First-principles data

ThCr2Si2 [I4/mmm]
functional: r2SCAN
N(EF): 0.33 per eV per atom

Rh2O3(II)-type In2O3, Li interstitial, in the growth that favours it most
functional: r2SCAN with HSE06 band edges
formation energy E_f of the defect with charge +1 for a Fermi level at the top of the valence band: -1.23 eV
formation energy E_f of the defect with charge 0 for a Fermi level at the top of the valence band: 1.23 eV

RuCu2Ga7 [P4/mnc], (111) face
functional: r2SCAN
electron work function: 4.28 eV

Ti3VZn2 [P4/mmm]
functional: r2SCAN + SOC
local orbital moment on V for spin quantisation along the c axis: -0.022 μ_B
orbital moment μL of V for b-axis magnetisation: -0.019 μ_B

Ag3AuSe2 [I4132]
functional: r2SCAN
DOS effective mass md* of the conduction band: 0.19 m_e
electron effective density of states (Nc) at room temperature: 2e+18 cm⁻³
energy offset of the second conduction band from the first: 0.41 eV
hole effective mass mh*: 0.97 m_e
valence band DOS mass: 2.8 m_e
valence-band effective DOS at room temperature: 1.2e+20 cm⁻³

PtN2S2 [C2/m]
functional: r2SCAN+rVV10
hydrostatic pressure coefficient of the energy gap: -68.2 meV/GPa
calculated volume deformation potential of the band gap aV: 0.97 eV
calculated direct-gap volume deformation potential aV: 0.32 eV
B: 14.3 GPa

Zr6IrSn [Pm-3]
functional: r2SCAN
volume per atom: 20.9 Å^3/atom

Ba3Th2ZrAs6 [C2/m]
functional: r2SCAN+rVV10
DOS effective mass md* of the conduction band: 0.62 m_e
electron effective density of states (Nc) at room temperature: 1.2e+19 cm⁻³
energy offset of the second conduction band from the first: 0.62 eV
hole effective mass mh*: 0.42 m_e
valence band DOS mass: 0.69 m_e
valence-band effective DOS at room temperature: 1.4e+19 cm⁻³

cubic Mn3B7O13Cl
functional: r2SCAN+U
remark: has imaginary modes
maximum imaginary frequency in the phonon spectrum (given as negative): -92 cm^-1
high-frequency edge of the phonon DOS: 1276 cm^-1

LaPd2Al2 [P4/nmm], +1.5% biaxial strain in the (001) plane
functional: PBEsol
lattice parameter a: 4.454 Å
cell parameter along the c axis: 9.782 Å
ρ: 6.943 g/cm^3
average nearest-neighbor distance ⟨dNN⟩: 2.656 Å
minimum first-shell coordination distance d_min of Al: 2.470 Å
maximum first-shell bond length around aluminum: 2.546 Å
expt.: unstrained LaPd2Al2 (tetragonal CaBe2Ge2 type, P4/nmm): a = 4.439, c = 9.915 Å (powder X-ray diffraction)

YRuZn [Pnma]
functional: r2SCAN
electric field gradient Vzz at Zn: -3.21 ×10²¹ V/m²
EFG asymmetry parameter η at the Zn site: 0.47
Zn quadrupolar coupling constant CQ (absolute value): 9.47 MHz
highest ν_NQR(Zn): 2.73 MHz

C4H4N2O2 [Pbca]
functional: HSE06
calculated direct gap Eg^dir: 6.25 eV
calculated band gap in the presence of spin-orbit coupling: 6.25 eV